Simulation summary

cubic ZrC / PET-OMAD-S (machine-learned potential) / average linear thermal expansion coefficient at room temperature 4.437 ppm/K / macroscopic Grüneisen parameter at room temperature 1.230 / isobaric heat capacity at room temperature 38.24 J/(mol K) / standard entropy at 298.15 K 34.46 J/(mol K) [lab value: linear thermal expansion coefficient 6.73 10⁻⁶/K (B1), heat capacity 37.899 J/(mol K) (single crystal, 298.15 K), standard entropy 7.96 cal/(mol K) (single crystal, 298.15 K)]
CaMg₃O₄ (Pm3̄m) / PET-OMAD-S (machine-learned potential) / average linear thermal expansion coefficient at room temperature 13.93 ppm/K / macroscopic Grüneisen parameter at room temperature 1.901 / isobaric heat capacity at room temperature 163.20 J/(mol K) / standard entropy at 298.15 K 140.00 J/(mol K)
half-Heusler HfNiSn / GGA-PBEsol / average linear thermal expansion coefficient at room temperature 7.898 ppm/K / macroscopic Grüneisen parameter at room temperature 1.563 / isobaric heat capacity at room temperature 71.46 J/(mol K) / standard entropy at 298.15 K 99.03 J/(mol K)
purple plague (AuAl₂) / PET-OMAD-S (machine-learned potential) / average linear thermal expansion coefficient at room temperature 11.57 ppm/K / macroscopic Grüneisen parameter at room temperature 1.677 / isobaric heat capacity at room temperature 69.75 J/(mol K) / standard entropy at 298.15 K 90.66 J/(mol K)
ordered Ta₀.₅Nb₀.₅ (Pm3̄m) / GGA-PBEsol / average linear thermal expansion coefficient at room temperature 6.897 ppm/K / macroscopic Grüneisen parameter at room temperature 1.720 / isobaric heat capacity at room temperature 25.21 J/(mol K) / standard entropy at 298.15 K 38.34 J/(mol K)
delafossite CuInO₂ (R3̄m) / GGA-PBEsol / average linear thermal expansion coefficient at room temperature 3.369 ppm/K / macroscopic Grüneisen parameter at room temperature 0.521 / isobaric heat capacity at room temperature 80.84 J/(mol K) / standard entropy at 298.15 K 97.76 J/(mol K)
B2 CoAl (Pm-3m), at 12 GPa / PET-OMAD-S (machine-learned potential) / average linear thermal expansion coefficient at room temperature 7.745 ppm/K / macroscopic Grüneisen parameter at room temperature 1.673 / isobaric heat capacity at room temperature 41.98 J/(mol K) / standard entropy at 298.15 K 37.82 J/(mol K) [lab value: CoAl (cubic, Pm-3m) at ambient pressure: standard entropy 54.4 J/(mol K) (298 K)]
ordered Ba₀.₅Sr₀.₅Cl₂ (P4/mmm) / GGA-PBEsol / average linear thermal expansion coefficient at room temperature 22.71 ppm/K / macroscopic Grüneisen parameter at room temperature 1.799 / isobaric heat capacity at room temperature 74.94 J/(mol K) / standard entropy at 298.15 K 118.41 J/(mol K)
zinc-blende BP (F-43m) / PET-OMAD-S (machine-learned potential) / average linear thermal expansion coefficient at room temperature 2.863 ppm/K / macroscopic Grüneisen parameter at room temperature 0.631 / isobaric heat capacity at room temperature 30.26 J/(mol K) / standard entropy at 298.15 K 21.36 J/(mol K) [lab value: linear thermal expansion coefficient 3.65 10⁻⁶/K (zincblende), heat capacity 30.25 J/(mol K) (zincblende, 298.15 K), standard entropy 26.8 J/(mol K) (zincblende, 298.15 K)]
GaAs / GGA-PBEsol / average linear thermal expansion coefficient at room temperature 6.057 ppm/K / macroscopic Grüneisen parameter at room temperature 0.743 / isobaric heat capacity at room temperature 46.68 J/(mol K) / standard entropy at 298.15 K 66.20 J/(mol K) [lab value: linear thermal expansion coefficient 5.75 10⁻⁶/K (zincblende, 300 K), Grüneisen parameter 0.75 (high-temperature value, thermal expansion), heat capacity 50.6 J/(mol K) (zincblende, 300 K), standard entropy 64.26 J/(mol K) (298 K)]
ordered Cd₀.₇₅Hg₀.₂₅S (P4̄3m) / PET-OMAD-S (machine-learned potential) / average linear thermal expansion coefficient at room temperature 4.202 ppm/K / macroscopic Grüneisen parameter at room temperature 0.486 / isobaric heat capacity at room temperature 46.60 J/(mol K) / standard entropy at 298.15 K 76.46 J/(mol K)
ordered InSb₀.₇₅P₀.₂₅ (P4̄3m) / GGA-PBEsol / average linear thermal expansion coefficient at room temperature 5.270 ppm/K / macroscopic Grüneisen parameter at room temperature 0.605 / isobaric heat capacity at room temperature 47.88 J/(mol K) / standard entropy at 298.15 K 83.20 J/(mol K)
rock salt NbC (Fm3̄m), P = 7.5 GPa / PET-OMAD-S (machine-learned potential) / average linear thermal expansion coefficient at room temperature 8.450 ppm/K / macroscopic Grüneisen parameter at room temperature 2.703 / isobaric heat capacity at room temperature 37.78 J/(mol K) / standard entropy at 298.15 K 38.88 J/(mol K) [lab value: NbC (B1, Fm-3m) at ambient pressure: heat capacity 36.8 J/(mol K); NbC (Fm-3m) at ambient pressure: standard entropy 35.5 J/(mol K) (298 K); NbC (face-centred cubic, Fm-3m) at ambient pressure: linear thermal expansion coefficient 6.84 10⁻⁶/K]
KF (Fm-3m) / GGA-PBEsol / average linear thermal expansion coefficient at room temperature 32.57 ppm/K / macroscopic Grüneisen parameter at room temperature 1.580 / isobaric heat capacity at room temperature 49.40 J/(mol K) / standard entropy at 298.15 K 66.34 J/(mol K) [lab value: linear thermal expansion coefficient 31 10⁻⁶/K (rock-salt), Grüneisen parameter 1.45 (298.15 K, thermodynamic), heat capacity 49.04 J/(mol K) (298 K), standard entropy 66.57 J/(mol K) (298 K)]
L10 PdAu / DFT-LDA / average linear thermal expansion coefficient at room temperature 10.47 ppm/K / macroscopic Grüneisen parameter at room temperature 2.506 / isobaric heat capacity at room temperature 50.26 J/(mol K) / standard entropy at 298.15 K 78.54 J/(mol K)
ordered Li₂Se₀.₂₅S₀.₇₅ (Pm3̄m) / PET-OMAD-S (machine-learned potential) / average linear thermal expansion coefficient at room temperature 26.40 ppm/K / macroscopic Grüneisen parameter at room temperature 1.360 / isobaric heat capacity at room temperature 65.52 J/(mol K) / standard entropy at 298.15 K 64.38 J/(mol K)
B2 IrAl (Pm3̄m), P = 10 GPa / GGA-PBEsol / average linear thermal expansion coefficient at room temperature 6.284 ppm/K / macroscopic Grüneisen parameter at room temperature 1.958 / isobaric heat capacity at room temperature 44.50 J/(mol K) / standard entropy at 298.15 K 51.20 J/(mol K)
Zr₂ScB₆ (R3̄m) / GGA-PBEsol / average linear thermal expansion coefficient at room temperature 4.874 ppm/K / macroscopic Grüneisen parameter at room temperature 1.287 / isobaric heat capacity at room temperature 144.90 J/(mol K) / standard entropy at 298.15 K 102.42 J/(mol K)
CsCl-type TiRu / PET-OMAD-S (machine-learned potential) / average linear thermal expansion coefficient at room temperature 7.783 ppm/K / macroscopic Grüneisen parameter at room temperature 1.793 / isobaric heat capacity at room temperature 46.16 J/(mol K) / standard entropy at 298.15 K 53.48 J/(mol K)
Y₄BiAs₃ (Pm3̄m) / PET-OMAD-S (machine-learned potential) / average linear thermal expansion coefficient at room temperature 7.835 ppm/K / macroscopic Grüneisen parameter at room temperature 1.096 / isobaric heat capacity at room temperature 193.52 J/(mol K) / standard entropy at 298.15 K 300.96 J/(mol K)
beta-Mg₂Si / PET-OMAD-S (machine-learned potential) / average linear thermal expansion coefficient at room temperature 13.39 ppm/K / macroscopic Grüneisen parameter at room temperature 1.180 / isobaric heat capacity at room temperature 68.55 J/(mol K) / standard entropy at 298.15 K 77.19 J/(mol K) [lab value: linear thermal expansion coefficient 14.8 10⁻⁶/K (CaF2 type), Grüneisen parameter 1.32 (high-temperature value, thermal expansion), heat capacity 68.43 J/(mol K) (298.15 K, calorimetry), standard entropy 81.6 J/(mol K) (298 K)]
LiI (Fm-3m) / GGA-PBEsol / average linear thermal expansion coefficient at room temperature 45.53 ppm/K / macroscopic Grüneisen parameter at room temperature 2.011 / isobaric heat capacity at room temperature 51.74 J/(mol K) / standard entropy at 298.15 K 82.70 J/(mol K) [lab value: linear thermal expansion coefficient 58 10⁻⁶/K (273 K), Grüneisen parameter 2.22 (298.15 K, thermodynamic), heat capacity 51 J/(mol K) (298.15 K, evaluated compilation), standard entropy 86.7 J/(mol K) (cubic, 298 K)]
ScTi₃Ru₄ (Im3̄m) / PET-OMAD-S (machine-learned potential) / average linear thermal expansion coefficient at room temperature 8.048 ppm/K / macroscopic Grüneisen parameter at room temperature 1.749 / isobaric heat capacity at room temperature 185.12 J/(mol K) / standard entropy at 298.15 K 219.28 J/(mol K)
L10 PdPt / PET-OMAD-S (machine-learned potential) / average linear thermal expansion coefficient at room temperature 10.45 ppm/K / macroscopic Grüneisen parameter at room temperature 2.758 / isobaric heat capacity at room temperature 49.12 J/(mol K) / standard entropy at 298.15 K 74.12 J/(mol K)